anatase (titania)
functional: revTPSS
remark: without LO-TO splitting
top optical phonon: 617 cm⁻¹
measured: highest zone-centre phonon = 639 cm⁻¹ (anatase, powder, Raman)

rubidium lithium palladium fluoride RbLiPdF6 in P312
functional: DFT (r2SCAN)
remark: without LO-TO splitting
top optical phonon: 608 cm⁻¹

InGa3AsSb3 in Cm, at 6 GPa
functional: DFT (PBEsol)
remark: without LO-TO splitting
top optical phonon: 202 cm⁻¹

Ag2CuPSe4 in I-4
functional: DFT (PBEsol)
remark: without LO-TO splitting
top optical phonon: 357 cm⁻¹

zinc-blende GeSi in F-43m
functional: DFT (r2SCAN)
remark: without LO-TO splitting
top optical phonon: 416 cm⁻¹
measured: Si0.5Ge0.5 (diamond-type random alloy, Fd-3m): highest zone-centre phonon = 490 cm⁻¹ (film, 300 K, Raman scattering)

SmMnO3 in Pnma
functional: r2SCAN+U
remark: without LO-TO splitting
top optical phonon: 616 cm⁻¹
measured: highest zone-centre phonon = 606.6 cm⁻¹ (polarized micro-Raman at room temperature)

bismuth iridium telluride BiIrTe in P2_13
functional: DFT (r2SCAN)
remark: without LO-TO splitting
top optical phonon: 182 cm⁻¹

indium mercury telluride In6HgTe4 in P-1
functional: MACE-MPA-0 (machine-learned potential)
remark: without LO-TO splitting
top optical phonon: 112 cm⁻¹